First-principles data

Q: What does an estimate of Ce³⁺'s light (r²SCAN+U ΔSCF and a learned potential's force constants) give for Rb5Gd2Sc3O10 (Cmcm, no. 63)?
A: The estimated Stokes shift for trivalent cerium is 0.28 eV and the estimated FWHM of each of the two Ce³⁺ emission bands at 300 K is 232 meV.